Computed values

Calculations on Pb2OF2 (space group P42/nmc) with DFT (PBEsol) yield a V/N of 19 Å³ per atom. Experiment gives it a volume of 19.02 Å³/atom (diffraction).

With r2SCAN meta-GGA, we obtain for TiMnAs (space group Pnma) a V/N of 15 Å³ per atom.

Calculations on ordered Cd0.6Zn0.4Se (space group Cm) with HSE06 hybrid DFT yield a V/N of 27 Å³ per atom.

With r2SCAN meta-GGA, we obtain for PtVO4 (space group Cmmm) a V/N of 10 Å³ per atom.

With r2SCAN meta-GGA, we obtain for AlTi7N8 (space group Fm-3m) a V/N of 9 Å³ per atom.

Calculations on NaIn2GaF6 (space group Fm-3m) with DFT-LDA yield a V/N of 14 Å³ per atom.

With r2SCAN+rVV10, we obtain for Rb3Ag2Br7 (space group I4/mmm) a V/N of 32 Å³ per atom.

Calculations on RbHg2F8 (space group P-1) with r2SCAN meta-GGA yield a V/N of 16 Å³ per atom.

Calculations on Zr2WSi2 (space group P4/mbm) with PET-OMat-S (machine-learned potential) yield a V/N of 17 Å³ per atom.

With DFT (PBEsol), we obtain for InTlSe2 (space group R3m) a V/N of 26 Å³ per atom. Measurements on InTlSe2 (I4/mcm) find a volume of 27.90 Å³/atom (diffraction).

Calculations on BaAg2SnTeS3 (space group P1) with r2SCAN+rVV10 yield a V/N of 27 Å³ per atom.

With r2SCAN meta-GGA, we obtain for Sc10Ga3Bi3 (space group P-62m) a V/N of 23 Å³ per atom.

With r2SCAN+rVV10, we obtain for ordered Ge0.5Si0.5O2 (space group P3121) a V/N of 13 Å³ per atom.

Calculations on CaB2C2 (space group I4/mcm) with HSEsol yield a V/N of 10 Å³ per atom.

With MS0, we obtain for Zr2WNi (space group P4/mmm) a V/N of 17 Å³ per atom.

With r2SCAN meta-GGA, we obtain for Y2Bi2O7 (space group P21) a V/N of 15 Å³ per atom.

With r2SCAN meta-GGA, we obtain for La12In3Bi (space group P4/mmm) a V/N of 33 Å³ per atom.

With r2SCAN meta-GGA, we obtain for Zr2TaAlB8 (space group P6/mmm) a V/N of 10 Å³ per atom.

Calculations on BiSbSeTe2 (space group P2/m) (-0.75% uniaxial strain along [010]) with r2SCAN+D3(BJ) yield a V/N of 32 Å³ per atom.

With r2SCAN+U, we obtain for Zn2FeScO5 (space group P63/mmc) a V/N of 12 Å³ per atom.

Calculations on CaMg5Se6 (space group C2/m) with PET-OMat-S (machine-learned potential) yield a V/N of 22 Å³ per atom.

Calculations on Ti3Zn2In (space group P4/mmm) with vdW-DF3-opt2 yield a V/N of 16 Å³ per atom.

Calculations on MgTa2C (space group R-3m) with r2SCAN meta-GGA yield a V/N of 16 Å³ per atom.

Calculations on TaMoCo3Cu (space group R3m) with DFT-LDA (remark: doubtful) yield a V/N of 12 Å³ per atom.

With vdW-DF2, we obtain for Zr2VSe6 (space group C2/m) a V/N of 27 Å³ per atom.

Calculations on rock-salt cerium monosulfide with vdW-DF2 yield a V/N of 27 Å³ per atom. In experiments on it, the volume is 24.11 Å³/atom (diffraction).

Calculations on BaSnZnSb2 (space group Cmc21) with HSE06 hybrid DFT yield a V/N of 32 Å³ per atom.

With r2SCAN meta-GGA, we obtain for Zr6Pd7Al16 (space group Fm-3m) a V/N of 16 Å³ per atom.

With r2SCAN+U, we obtain for Co3Mn7O11 (space group P21) a V/N of 12 Å³ per atom.

With r2SCAN meta-GGA, we obtain for Ca2La(O2)2F3 (space group Cmcm) a V/N of 13 Å³ per atom.

Calculations on NaSrAlTiO5 (space group C2) with r2SCAN meta-GGA yield a V/N of 12 Å³ per atom.

With HSE06+D3, we obtain for barium hexafluoroarsenate (space group P-4m2) a V/N of 16 Å³ per atom.